Formula; Symmetry; Case; experiment; Functional; Remark; Highest zone-center phonon frequency [cm⁻¹]
Ta₂Te; P4/nmm, #129; -; -; r²SCAN+rVV10; without LO-TO splitting; 184
CsRbAgBi; Ama2, #40; -; -; PET-MAD-S 1.6 (machine-learned potential); without LO-TO splitting; 163
Y₂Ni₃MnGe₄; P4̄m2, #115; -; -; MACE-MPA-0 (machine-learned potential); without LO-TO splitting; 252
chalcopyrite MgSiN₂; -; at 10 GPa; MgSiN2 (wurtzite-derived orthorhombic, Pna21) at ambient pressure: highest zone-centre phonon 1026 cm⁻¹ (powder, Raman); r2SCAN; without LO-TO splitting; 929
MnSiO₃; R3̄, #148; -; -; r2SCAN; without LO-TO splitting; 792
Rb₃TlCl₆; P2₁/c, #14; -; -; r²SCAN+rVV10; without LO-TO splitting; 268
Cd₂Cl₃Br; Pmm2, #25; -; -; HSE06+D3(BJ); without LO-TO splitting; 247
PbHg₂MgTe₄; I4̄, #82; in the CdHg₂MgTe₄ lattice; -; PBEsol; without LO-TO splitting; 268